Computed values

crystal; symmetry; system; method; electronic heat capacity coefficient γ [mJ/(mol K²)]; observed
VC (vanadium monocarbide); P63/mmc; optimized from the NiAs prototype; PBEsol+DMFT; 4.640; VC (Fm-3m): Sommerfeld coefficient 3.14 mJ/(mol K²) (nearly stoichiometric, composition closest to 1:1)
C54-titanium disilicide (TiSi2); -; +2.4% strain applied along the [001] axis; PBEsol+DMFT; 3.027; unstrained TiSi2 (face-centred orthorhombic, Fddd): Sommerfeld coefficient 3.36 mJ/(mol K²) (single crystal, low-temperature heat capacity)
Ti6Al3CN2; C2/m; -; PBEsol+DMFT; 18.22; -
D019 Ni3In; -; -0.8% strain applied along the [1-100] axis; PBEsol+DMFT; 26.756; Ni3In (P63/mmc): Sommerfeld coefficient 51.6 mJ/(mol K²) (with the phonons' share taken from Ni₃Sn, at a low temperature, from the heat capacity, on a sintered polycrystal)
MgTiZn2; Fm-3m; -; PBEsol+DMFT; 5.180; -
Nb3ZrS5Te3; P3m1; -; PBEsol+DMFT; 28.27; -
Fe3Al4; C2/m; -; PBEsol+DMFT; 66.514; -
Hf4NbS8Te2; P3m1; uniaxial strain ∥ [11-20]: +2%, transverse dimensions constant; PBEsol+DMFT; 12.57; -
Lu3Ni2O6; I4/mmm; lattice parameters set to La3Ni2O6 values; PBEsol+DMFT; 16.46; -
ZrNi2P2; I4/mmm; (100)-plane biaxial strain: +1%, cell clamped out of plane; PBEsol+DMFT; 4.930; -
Ti3Nb3Ir2; Pmm2; -; PBEsol+DMFT; 18.600; -
CoAl6Ge2; P-62c; -; PBEsol+DMFT; 15.687; -